Computed values

GGA-PBEsol predicts that trigonal LiRhS2 [P-3m1, trigonal] has a V/N of 15.3 Å³ per atom. r²SCAN gives orthorhombic Gd2Ni3Si5 [Ibam, orthorhombic] a V/N of 15.1 Å³ per atom. r²SCAN gives Sc4PTe2Se [P2/m] a V/N of 22.4 Å³ per atom. r²SCAN predicts that Sc4BiSb2Se [P2/m] has a V/N of 24.6 Å³ per atom. r²SCAN gives tetragonal cadmium germanium nitride [I-42d, tetragonal] a V/N of 13.1 Å³ per atom. GGA-PBEsol predicts that monoclinic Au2HgSSe3Si [Cm, monoclinic] has a V/N of 23.5 Å³ per atom. r²SCAN gives tetragonal As4Ca2FeNi3 [P-4m2, tetragonal] a V/N of 16.5 Å³ per atom. GGA-PBEsol gives rhombohedral cobalt hexafluorozirconate [R-3, rhombohedral] (external pressure of 3 GPa) a V/N of 12.8 Å³ per atom. Experimentally, CoZrF6 (Fm-3m) at ambient pressure has a volume of 15.93 Å³/atom (diffraction).